L12 Pt$_3$Ag, zirconium-for-silver substitution, substitution level 1/8
functional: PET-OMAD-S (machine-learned potential)
ΔE$_{sub}$: -4.77 eV

CdGaAsS (space group R3m, rhombohedral)
functional: DFT-HSE06
calculated minimum direct band gap: 1.40 eV
calculated E$_{gap}$ with SO coupling: 1.31 eV

Zn$_2$B$_2$O$_5$ (space group P$\bar{1}$, triclinic)
functional: DFT-r2SCAN
ΔE$_{hull}$: 53 meV atom⁻¹
energy of cohesion: 5.44 eV atom⁻¹
ρ: 4.45 g/cc

MgZn2P2 (space group P-3m1)
functional: DFT-r2SCAN
ΔE$_{hull}$: 0.0 meV atom⁻¹
energy of cohesion: 2.77 eV atom⁻¹
ρ: 4.17 g/cc

AlZr$_2$Au$_3$ (space group P4/mmm, tetragonal)
functional: r2SCAN-L
volume per atom: 18.5 Å3/atom

Cu$_2$CdGeSe$_2$Te$_2$ (space group C2, monoclinic)
functional: DFT-r2SCAN
remark: doubtful: it includes the strain energy of another functional's geometry
E$_{form}$: -0.31 eV atom⁻¹

ScIr$_4$Ga$_3$ (space group P4/mmm, tetragonal)
functional: DFT-r2SCAN
product of resistivity and electron mean free path along the least favourable axis: 32.2 ×10⁻¹⁶ Ω m²

HfTaC$_2$ (space group R$\bar{3}$m, rhombohedral)
functional: derived from VASP (r2SCAN) and from the RPA on formation and cohesion (on r2SCAN's orbitals)
absolute difference between the RPA and DFT formation energies: 0.005 eV atom⁻¹

Cu$_3$O$_4$ (space group P2$_1$, monoclinic)
functional: r2SCAN+U
max. atomic moment: 0.60 μ_B
net magnetization: 0.00 T
energy change from FM to the most stable non-FM ordering: -9 meV per magnetic atom

NaYSn$_2$Br$_8$ (space group P2/m, monoclinic)
functional: r2SCAN+rVV10 shifted to the HSE06 gap
n (E ∥ b, λ = 589 nm): 2.18
refractive index at 589 nm in a direction 32° from the a axis: 2.18
n(589 nm) at 33° from c: 2.22

Na$_2$Sb$_4$O$_7$ (space group C2/c, monoclinic), nitrogen-for-oxygen substitution, Wyckoff site 8f, x = 0.21, y = 0.32, z = 0.04, optimal growth conditions for forming this defect
functional: r2SCAN with HSE06 band edges
remark: further charges may be stable
defect formation energy at mid-gap: 2.28 eV

CdZn$_6$S$_7$ (space group R3m, rhombohedral)
functional: SevenNet-0 (machine-learned potential)
wavenumber of the lowest-lying optical phonon at the Brillouin zone centre (negative if imaginary): 32.59 1/cm

LiTlPuCl5 (space group C2/c)
functional: r2SCAN+rVV10 shifted to the HSE06 gap
n(589 nm) at 13° from c: 1.72
refractive index at 589 nm in a direction 34° from the a axis: 1.76
n (E ∥ b, λ = 589 nm): 1.76

MgCdTe2 (space group P-4m2), Mg vacancy
functional: r2SCAN+rVV10 with HSE06 band edges
remark: further charges may be stable
zero-phonon transition energy for electron capture by the q = -1 defect: 1.20 eV
lattice reorganization energy λ (e⁻ capture, initial q = -1): 0.39 eV
avg. phonon energy (e⁻ capture at q = -1): 16 meV
lower-bound Huang-Rhys factor for capture of an electron by the defect with charge -1: 24.0
classical ΔE$_b$ for nonradiative electron capture at charge -1: 0.42 eV
photoluminescence peak energy for radiative recombination of a conduction-band electron with the defect in charge state -1: 0.81 eV

Ti$_5$Rh$_6$Al (space group Immm, orthorhombic)
functional: DFT-r2SCAN
average Bader volume of Ti: 9.6 Å3
average Bader volume of Rh: 20.0 Å3
average Bader volume of Al: 5.8 Å3

GaTeH (space group P-1)
functional: DFT (LDA)
wavenumber of the lowest-lying optical phonon at the Brillouin zone centre (negative if imaginary): 46.35 1/cm

GaAl2N3 (space group Cmc21)
functional: G0W0@r2SCAN, with spin-orbit coupling where it matters, at 300 K
G0W0 hole density-of-states effective mass: 1.64 m_0

Mn$_3$Fe$_2$Si$_3$(10$\bar{1}$0) surface (space group P6$_3$/mcm, hexagonal), Si-terminated, with Fe beneath
functional: DFT-r2SCAN
average surface stress (f$_{xx}$ + f$_{yy}$)/2 (positive in tension): 2.0 N/m

Au$_2$SeBr$_3$ (space group P$\bar{1}$, triclinic)
functional: r2SCAN+rVV10
C$_{45}$: -3.9 GPa
C$_{46}$: -1.0 GPa
C$_{56}$: -2.7 GPa

C$_{10}$H$_{14}$ (space group P2$_1$/c, monoclinic)
functional: r2SCAN+rVV10
dE_g/dP: -238 meV/GPa
calculated bandgap volume deformation potential α$_V$: 2.02 eV
calculated change in the smallest direct energy gap per unit volumetric strain: 2.02 eV
hydrostatic bulk modulus: 8.5 GPa

Pt$_3$Au$_2$Cu$_4$ (space group C2/m, monoclinic)
functional: EAM (force field)
wavenumber of the lowest-lying optical phonon at the Brillouin zone centre (negative if imaginary): 60.28 1/cm

Mg$_4$Ni$_5$Bi$_4$ (space group R3m, rhombohedral)
functional: DFT-r2SCAN
density of states at the Fermi energy including spin-orbit interaction: 0.49 per eV per atom

CuTiO3 (space group P-1)
functional: r2SCAN+U
modulus of rigidity (G): 63 GPa
Young's modulus of elasticity: 162 GPa

lutetium aluminum garnet (Lu$_3$Al$_5$O$_{12}$)
functional: DFT-r2SCAN
ΔE$_{hull}$: 0.0 meV atom⁻¹
energy of cohesion: 6.81 eV atom⁻¹
ρ: 6.72 g/cc
lab value: density 6.7 g/cm³ (garnet, synthetic, specific gravity)

Mg$_8$IrPd$_2$ (space group Immm, orthorhombic)
functional: DFT-r2SCAN
absorption cross section per particle volume (C$_{abs}$/V) for a small sphere immersed in water, 400 to 700 nm: 22 μm²/μm³
absorption cross section per particle volume (C$_{abs}$/V) for a small sphere immersed in water, 700 to 1350 nm: 4.0 μm²/μm³

YCuAuGa2 (space group P4/nmm)
functional: DFT-r2SCAN
volume per atom: 18.0 Å3/atom

In2O(PO4) (space group P-1), at 600 K
functional: DFT-r2SCAN
lattice thermal conductivity κ$_L$: 2.1 W/(m K)
monoisotopic lattice thermal conductivity: 2.1 W/(m K)
lattice thermal conductivity at a grain size of 100 nm: 1.7 W/(m K)
lattice thermal diffusivity: 0.70 mm²/s
heat capacity at constant volume (C$_v$): 2.94 MJ/(m³ K)
heat-capacity-weighted anharmonic phonon linewidth as a percentage of frequency: 4.5

YAu$_8$Zn$_4$ (space group I4/mmm, tetragonal)
functional: DFT-r2SCAN
ω$_p$: 5.85 eV
rms Fermi velocity ⟨v_F²⟩^(1/2): 8.50 ×10⁵ m/s
ρλ: 12.8 ×10⁻¹⁶ Ω m²
ω$_p$,min: 5.72 eV
plasma frequency along the direction where it is highest: 6.11 eV
best-axis ρλ: 11.8 ×10⁻¹⁶ Ω m²

ScSn$_2$Bi$_3$ (space group P3m1, trigonal)
functional: r2SCAN+rVV10
volume per atom: 32.3 Å3/atom

Cs2RhOCl5 (space group Cmcm)
functional: r2SCAN+rVV10
C$_{11}$: 36.3 GPa
C$_{12}$: 12.8 GPa
C$_{13}$: 16.8 GPa
C$_{22}$: 24.9 GPa
C$_{23}$: 13.9 GPa
C$_{33}$: 27.2 GPa

La$_2$NiTiO$_6$ (space group P2$_1$/c, monoclinic), at a temperature of 300 K
functional: r2SCAN+U
phononic part of the thermal conductivity for heat flow along the crystallographic a axis: 4.5 W/(m K)
κ$_{ph}$ ∥ b: 3.8 W/(m K)
lattice thermal conductivity along the c axis: 4.4 W/(m K)

WMoS$_2$Se$_2$ (space group Pmc2$_1$, orthorhombic)
functional: HSE06+D3(BJ)
calculated E$_g$^dir: 1.862 eV
hole effective mass m$_h$* harmonically averaged over directions: 0.766 m_0
lab value: WMoS2Se2 (alloy, P63/mmc): optical gap 1.74 eV (nanostructure, UV-Vis absorbance)